Computed values

Within PBEsol+DMFT, ScPdPtZn (F-43m) is found to have a Sommerfeld constant of 4.916 mJ/(mol K²).

Within PBEsol+DMFT, Mn6N (#162) is found to have a Sommerfeld constant of 29.491 mJ/(mol K²).

inverse Heusler GaNiCo2 was studied in PBEsol+DMFT, where its Sommerfeld constant equals 27.164 mJ/(mol K²).

Co4TaSc3 (#123) was studied in PBEsol+DMFT, where its Sommerfeld constant equals 25.560 mJ/(mol K²).

NbScB2 (#38) was studied in PBEsol+DMFT, where its Sommerfeld constant equals 6.164 mJ/(mol K²).

Ni4Pd3Pt (#139) was studied in PBEsol+DMFT, where its Sommerfeld constant equals 93.44 mJ/(mol K²).

Within PBEsol+DMFT, orthorhombic strontium molybdenum trioxide (SrMoO3) (+0.8% biaxial strain parallel to (001)) is found to have a Sommerfeld constant of 6.660 mJ/(mol K²). Experiment gives SrMoO3 (Imma) a Sommerfeld coefficient of 7.9 mJ/(mol K²) (roughly, from the heat capacity, on single crystals).

Pd4NiCu2 (#12) was studied in PBEsol+DMFT, where its Sommerfeld constant equals 25.844 mJ/(mol K²).